{"formula": "YbAs", "sg": "Fm-3m", "xc": "r2SCAN+rVV10", "calculated band gap Eg [eV]": 0.0, "experiment": "band gap = 0 eV (a metal, no gap)"}
{"formula": "Li3ZnAlS4", "sg": "P21", "xc": "DFT-r2SCAN", "density [g cm⁻³]": 2.41, "energy relative to competing phases [meV/atom]": 25, "cohesive energy (E_coh) [eV per atom]": 3.76}
{"formula": "N₂H₈PdCl₄", "sg": "P422, no. 89", "xc": "HSE06+D3", "mean atomic volume [Å^3/atom]": 14}
{"formula": "MoVHfC₂", "sg": "R3m, no. 160", "xc": "DFT-r2SCAN", "product of resistivity and electron mean free path in the ab plane [10⁻¹⁶ Ω m²]": 16.66, "out-of-plane (c-axis) ρλ product [10⁻¹⁶ Ω m²]": 18.24, "Poisson's ratio (Hill)": 0.247, "longitudinal sound speed in the polycrystalline material [km s⁻¹]": 6.652, "polycrystalline shear wave velocity [km s⁻¹]": 3.854, "elastic Debye temperature θD [K]": 555.6}
{"formula": "Cr₄Zr₃Ge₄", "sg": "I4/mmm, no. 139", "case": "double counting: fixed, kelvin: 600", "xc": "PBEsol+DMFT at 600 K with a fixed double counting", "magnetic-ion character at the poorer band edge in DMFT, set to 0 if gapless or if a wide band determines the gap [%]": 0.0}
{"formula": "Be₂Ni₂MnHf", "sg": "Cmmm, no. 65", "xc": "DFT-r2SCAN", "density [g cm⁻³]": 8.60, "cohesive energy (E_coh) [eV per atom]": 4.75, "DOS at the Fermi level [per eV per atom]": 0.45}
{"formula": "LaAsTe", "sg": "I4/mmm, no. 139", "xc": "DFT-PBE", "mean atomic volume [Å^3/atom]": 28, "experiment": "LaAsTe (Pnma): volume = 28.05 Å³/atom (153 K, diffraction)"}
{"formula": "SnAuK", "sg": "P6₃/mmc, no. 194", "xc": "DFT-r2SCAN", "net magnetic moment μ [μB per atom]": 0.0}
{"formula": "rock-salt strontium telluride", "sg": "Fm-3m, no. 225", "xc": "DFT-PBE", "Poisson's ratio (Hill)": 0.241, "longitudinal sound speed in the polycrystalline material [km s⁻¹]": 3.553, "polycrystalline shear wave velocity [km s⁻¹]": 2.076, "elastic Debye temperature θD [K]": 204.1}
{"formula": "Co₃Cu₂Se₄", "sg": "P-4m2, no. 115", "xc": "DFT-r2SCAN", "density [g cm⁻³]": 5.91, "energy relative to competing phases [meV/atom]": 81, "cohesive energy (E_coh) [eV per atom]": 3.76}
{"formula": "BaSrGdNbO6", "sg": "F-43m", "xc": "DFT-r2SCAN", "calculated direct gap Eg^dir [eV]": 3.30}
{"formula": "V₂Ta₇O₉", "sg": "P4/mmm, no. 123", "xc": "DFT-PBE", "net magnetic moment μ [μB per atom]": 0.1}
{"formula": "ZrThB₄", "sg": "P6/mmm, no. 191", "xc": "DFT-PBEsol", "density [g cm⁻³]": 8.78, "DOS at the Fermi level [per eV per atom]": 0.10}
{"formula": "MnBO₃", "sg": "C2/c, no. 15", "xc": "DFT-PBE", "density [g cm⁻³]": 4.04, "energy relative to competing phases [meV/atom]": 23}
{"formula": "GaAs grown at 1000 °C and anion share 0.68 with Zn and S doping concentrations of 10^19.3 and 10^17.3 cm⁻³", "xc": "Our DFT code (r2SCAN)", "remark": "in holes, at the solubility limit", "doping limit in cm⁻³ (log10)": 20.82}
{"formula": "Cu on Ru(0001) at 230 °C and 3 Pa with −1.5% applied strain", "xc": "VASP (RPBE)", "remark": "counted from water less hydrogen", "energy of O* [eV]": 0.83}
{"formula": "alpha-titanium nitride iodide", "sg": "Pmmn, no. 59", "xc": "r2SCAN+rVV10", "calculated electronic band gap of an unsupported layer [eV]": 0.16}
{"formula": "AgLi₂Si₂", "sg": "I4₁/amd, no. 141", "xc": "DFT-r2SCAN", "density [g cm⁻³]": 3.77, "energy relative to competing phases [meV/atom]": 63, "cohesive energy (E_coh) [eV per atom]": 3.22, "DOS at the Fermi level [per eV per atom]": 0.17}
{"formula": "TaBiSr₂O₆", "sg": "Pmm2, no. 25", "xc": "DFT-PBE", "calculated minimum direct band gap [eV]": 2.163}
{"formula": "PtBeSi", "sg": "Pnma", "xc": "DFT-r2SCAN", "bandwidth of hyperbolic dispersion [eV]": 0.00, "C*ab": 3, "L* colour parameter": 70, "CIE a*": -3, "b* color value (+ yellow, − blue)": 2, "lowest plasma energy ħω_p over all polarisations [eV]": 4.26}
{"formula": "LaYO₃ (lanthanum yttrium oxide)", "sg": "R-3c, no. 167", "xc": "SCAN", "calculated minimum direct band gap [eV]": 4.937}
{"formula": "K2OsBr6", "sg": "Fm-3m", "xc": "HSEsol", "calculated band gap Eg [eV]": 0.0}
{"formula": "RhLiB", "sg": "P6₃/mmc, no. 194", "xc": "DFT-r2SCAN", "net magnetic moment μ [μB per atom]": 0.0}
{"formula": "MgCaO2", "sg": "R-3m", "xc": "DFT-PBEsol", "hole conductivity effective mass (directional harmonic mean) [m0]": 0.882, "G_VRH [GPa]": 86.74, "VRH Young's modulus [GPa]": 213.6, "elastic stiffness coefficient c11 [GPa]": 241.4, "elastic stiffness coefficient c12 [GPa]": 81.65}
{"formula": "SrGe₂ (strontium digermanide)", "sg": "P-3m1, no. 164", "xc": "DFT (LDA)", "lowest zone-center optical phonon frequency (negative if imaginary) [cm-1]": 124.5}
{"formula": "Ga₃InP₄", "sg": "P-4m2, no. 115", "xc": "DFT (LDA)", "mean atomic volume [Å^3/atom]": 21}
{"formula": "AgYTe₂", "sg": "P-42₁m, no. 113", "xc": "DFT-HSE06", "calculated band gap Eg [eV]": 1.4}
{"formula": "SiO₂ (silica)", "sg": "P1, no. 1", "case": "As incorporated on the O sublattice (site 3 of 8), substituted fraction x = 1/16", "xc": "DFT-PBEsol", "calculated largest spacing between adjacent energy levels near the Fermi level [eV]": 2.912, "calculated energy of the lowest unoccupied state relative to the highest occupied state [eV]": 1.128, "experiment": "undoped SiO2 (α-quartz, P3121): band gap = 8.9 eV"}
{"formula": "CdTe (cadmium telluride)", "sg": "P6₃/mmc, no. 194", "xc": "DFT-PBEsol", "density [g cm⁻³]": 7.272, "mean NN distance [Å]": 3.015, "unit-cell parameter a [Å]": 4.239, "unit-cell parameter c [Å]": 7.044, "minimum distance from Cd to any other atom [Å]": 3.015, "experiment": "CdTe (zincblende, F-43m): density = 5.87 g/cm³"}
{"formula": "Al₂PtSrSi", "sg": "I4mm, no. 107", "xc": "phonons alone in PBEsol, at 300 K", "electron MFP at 300 K [nm]": 9.1}
{"formula": "β-sodium disulfide", "xc": "r2SCAN+rVV10", "net magnetic moment μ [μB per atom]": 0.0}
{"formula": "Mo₃WS₂Te₆", "sg": "P-6m2, no. 187", "case": "Cl incorporated on the S sublattice, substituted fraction x = 1/6", "xc": "DFT-PBEsol", "remark": "doubtful: it includes the strain energy of another functional's geometry", "substitution energy E_sub [eV]": 0.7}